First-principles data

Calculations on NbVMo2 (space group F-43m) with PET-OMAD-S (machine-learned potential) yield a shear modulus (Hill average) of 58.53 GPa, a Young's modulus (Hill average) of 160.6 GPa, an elastic constant C11 of 330.7 GPa, an elastic constant C12 of 147.2 GPa, an elastic constant C44 of 42.97 GPa and a Poisson's ratio (Hill average) of 0.372. Measurements on Pt3Mg (P4/mmm) find a volume of 14.00 Å³/atom (diffraction). Calculations on L12 Pt$_3$Mg with GGA-PBEsol yield a volume of 14.9 Å³ per atom. With HSEsol, we obtain for Ba2AuCu (space group R3m) (-1.2% uniaxial strain along [1-100]) a calculated band gap of 0.00 eV. With r2SCAN+rVV10, we obtain for Ca2 Cl6 Pb1 (space group P-31m) an electrons per atom (filled shells, Pb 6s) of 2.0, a band centre from the valence band top (filled shells, Pb 6s) of -5.78 eV, an electrons per atom (filled shells, Pb 6p) of 1.2, an electrons per atom (filled shells, Cl 3p) of 5.7 and a band centre from the valence band top (filled shells, Cl 3p) of -1.69 eV. Calculations on NiPt3 (space group P4/mmm) with r²SCAN (remark: metallic, and in good metals electrons carry most of the heat) yield an electronic thermal conductivity by Wiedemann Franz at 300 K (PBEsol) of 95 W/(m K), a bulk over shear modulus of 2.68, a longitudinal sound speed of 4.50 km/s, a transverse sound speed of 2.25 km/s, a mean sound speed of 2.52 km/s, a Debye temperature of 310 K and a minimum lattice thermal conductivity of 0.85 W/(m K). Calculations on a pair made of a vacancy on the O sublattice and C replacing Al in α-Al$_2$O$_3$ with HSE (remark: a lower state of C_Al–v_O(+4) may be missing; C_Al–v_O(+4) may not be converged; C_Al–v_O can rearrange into a lower defect) yield a binding energy (positive if they attract) (C_Al(+2) + v_O(+2) → C_Al–v_O(+4)) of 0.30 eV. Calculations on B1 Be1 Na1 O3 (space group P-1) with r2SCAN + spin-orbit coupling yield a valence spin splitting of 0.00 meV, a valence spin splitting coefficient α of 0.00 eV Å, a conduction spin splitting of 0.00 meV and a conduction spin splitting coefficient α of 0.00 eV Å. Measurements on Al2 Ru1 (Fddd) find a density of 6.206 g/cm³ (X-ray). Calculations on Al2 Ru1 (space group Fddd) with r²SCAN yield an energy above hull of 0.0 meV/atom, a cohesive energy of 5.26 eV/atom and a density of 6.24 g/cm³. With rVV10, we obtain for CdI2-type NiO$_2$ (+0.8% uniaxial strain along [1-100]) (remark: doubtful: it relaxed to a cell whose proportions differ from the given one's by over 8%; without LO-TO splitting) a top optical phonon of 610 cm⁻¹. Calculations on Co4 Ga1 Tl3 Y4 (space group Pmm2) with a learned potential, on a structure that the potential relaxed and DFT didn't yield a volume by a learned potential, on a structure that it relaxed and DFT didn't of 20.13 Å³ per atom, a formation energy by a learned potential, on a structure that it relaxed and DFT didn't of -0.371 eV per atom and an energy above rivals by a learned potential, on a structure that it relaxed and DFT didn't of 36 meV per atom. Calculations on Am1 Ce1 In6 (space group P4/mmm) with r²SCAN yield a plasma frequency of 3.66 eV, a rms Fermi velocity of 5.08 ×10⁵ m/s, a resistivity times mean free path of 20.7 ×10⁻¹⁶ Ω m², a lowest plasma frequency of 3.55 eV, a highest plasma frequency of 3.72 eV and a resistivity times mean free path along best axis of 19.6 ×10⁻¹⁶ Ω m². With r2SCAN+rVV10, we obtain for S2 Se2 Y3 (space group C2/m) (remark: metallic, and in good metals electrons carry most of the heat) an electronic thermal conductivity by Wiedemann Franz at 300 K (PBEsol) of 21 W/(m K), a bulk over shear modulus of 1.56, a longitudinal sound speed of 4.90 km/s, a transverse sound speed of 2.88 km/s, a mean sound speed of 3.19 km/s, a Debye temperature of 324 K and a minimum lattice thermal conductivity of 0.69 W/(m K). Calculations on Heusler FeCo$_2$Ga (+1.5% uniaxial strain along [111], other dimensions held) with HSE yield a lowest optical phonon at the zone centre (negative if imaginary) of 193.5 cm⁻¹. Calculations on Sr3LaAu4 (space group Im-3m) with r²SCAN yield a states at the Fermi level of 0.71 per eV per atom. With HSE, we obtain for an O self-interstitial in Ca$_2$Mg(PO$_4$)$_2$·2H$_2$O (space group P-1) a transition level above valence band (+1/0) of 0.79 eV, a transition level below conduction band (+1/0) of 6.69 eV, a transition level above valence band (0/-2) of 3.56 eV and a transition level below conduction band (0/-2) of 3.92 eV. With r2SCAN+rVV10, we obtain for Cu1 N12 Na11 O12 Si12 (space group P1) an energy of formation of -1.89 eV per atom.